Calculated properties

formula; symmetry; system; theory; result; experiment
hexagonal gallium(III) phosphide; -; -; GW (G0W0 from PBEsol); calculated band gap Eg 1.99 eV; GaP (P63mc): band gap 2.19 eV (nanostructure, film, 10 K, photoluminescence excitation)
monoclinic BaGeP2S6; P2_1; -; r2SCAN+rVV10; "ρ 3.18 g cm⁻³; energy relative to competing phases 29 meV per atom; cohesive energy 4.01 eV per atom"; -
cubic PtSbSe; P2_13; -; r2SCAN meta-GGA; "ρ 10.07 g cm⁻³; energy relative to competing phases 19 meV per atom; cohesive energy 4.05 eV per atom; density of states at the Fermi energy 0.44 per eV per atom"; -
trigonal H2Sb2HfO6; P-3m1; under an applied pressure of 6 GPa; r2SCAN+rVV10; calculated band gap Eg 3.15 eV; -
tetragonal SnAl4Ni5; P4/mmm; -; DFT (PBEsol); E_f -0.53 eV per atom; -
trigonal BAlPSb; P3m1; -; DFT (PBEsol); "elastic stiffness constant C13 33.87 GPa; elastic stiffness constant C33 224.1 GPa; elastic stiffness constant C44 41.01 GPa; polycrystalline Poisson's ratio ν (Hill average) 0.237; empirical-model Hv 8.762 GPa; vL (polycrystal) 6.416 km s⁻¹"; -
Ta2CAs; P63/mmc; -; r2SCAN meta-GGA; average volume per atom 14.2 Å3/atom; -
chalcopyrite SnBeAs2; -; -; HSE06 hybrid DFT; calculated band gap Eg 1.33 eV; -
monoclinic MoVCuO6; Cm; -; r2SCAN+rVV10; "ρ 5.03 g cm⁻³; energy relative to competing phases 1 meV per atom; cohesive energy 5.59 eV per atom"; -
trigonal Mo3WS3Se5; P3m1; -; DFT (PBE); directionally averaged hole effective mass (harmonic mean) 1.124 m_0; -
tetragonal Sn2LaKO6; P4/mmm; -; SevenNet-0 (machine-learned potential); "polycrystalline shear modulus in the Voigt-Reuss-Hill approximation 73.86 GPa; aggregate Young's modulus Y (VRH) 188.1 GPa; elastic stiffness constant C11 245.0 GPa; elastic stiffness constant C12 74.57 GPa; elastic stiffness constant C13 87.37 GPa; elastic stiffness constant C33 256.5 GPa"; -
tetragonal lithium nitridoborate; P4_2/mnm; -; r2SCAN meta-GGA; "ρ 1.78 g cm⁻³; energy relative to competing phases -200 meV per atom; cohesive energy 4.37 eV per atom"; Li3BN2 (α, tetragonal, P42212): density 1.747 g/cm³ (calculated from X-ray cell)